Calculated properties

VPd2Au (Cmcm) by DFT-r2SCAN → plasma frequency 3.70 eV, rms Fermi velocity 3.47 ×10⁵ m/s, resistivity times mean free path 13.2 ×10⁻¹⁶ Ω m², lowest plasma frequency 2.50 eV, highest plasma frequency 4.20 eV, resistivity times mean free path along best axis 10.2 ×10⁻¹⁶ Ω m²
Y3ZnC3 (Pmma) by r2SCAN+rVV10 → exfoliation energy 226.3 meV/Å², exfoliation energy 404 meV/atom, layer states at Fermi level 0.46 per eV per atom, layer work function 4.73 eV, layer net moment 0.80 μB per formula unit
strontium palladium zinc phosphide Sr3Pd2Zn2P4 (P-3m1, No. 164) by DFT-r2SCAN → mean Bader charge (Sr) 1.43 e, mean Bader charge (Pd) -0.54 e, mean Bader charge (Zn) 0.63 e, mean Bader charge (P) -1.12 e
GaBa2SbS5 (Cmc21, No. 36) by r2SCAN+rVV10 → energy above hull 49 meV/atom, cohesive energy 4.33 eV/atom, density 4.44 g/cm³, formation energy with spin-orbit coupling -1.478 eV/atom
intermetallic AuCu4Mg4 (I4/mmm, No. 139) by DFT-PBEsol → formation energy -0.11 eV/atom
strontium indium bismuth arsenide Sr2InBiAs (P21/m, No. 11) by r2SCAN+rVV10 → mean Bader charge (Sr) 1.38 e, mean Bader charge (In) -0.04 e, mean Bader charge (Bi) -0.97 e, mean Bader charge (As) -1.75 e
amorphous (B2O3)0.198(SiO2)0.323(TiO2)0.251(ZrO2)0.228 by DFT-r2SCAN (remark: a learned potential made the glass) → static dielectric constant 8.988
magnesium copper fluoride MgCu2F12 (P-4m2, No. 115), at 0.5 GPa by rev-vdW-DF2 (remark: doubtful: the gap is so narrow that the bands may be inverted) → hole mass (harmonic mean over directions) 2.107 m_e
lithium yttrium aluminum selenide LiY6Al3Se14 (P3, No. 143), (02-21) surface plane by r2SCAN+rVV10 → surface energy 0.72 J/m2
RbPbNpCl6 (P-31c) by r2SCAN+U → energy above hull 50 meV/atom, density 3.74 g/cm³
zinc oxide ZnO (I4cm, No. 108) by DFT-HSE06 → theoretical band gap 2.66 eV; vs experiment: ZnO (phase not stated): band gap = 3.37 eV (bulk literature value)
sulvanite NbCu3S4 (P-43m, No. 215) by PET-OMat-S+D3(BJ) (machine-learned potential) → volume 19.6 Å³/atom; vs experiment: volume = 20.80 Å³/atom (294 K, diffraction)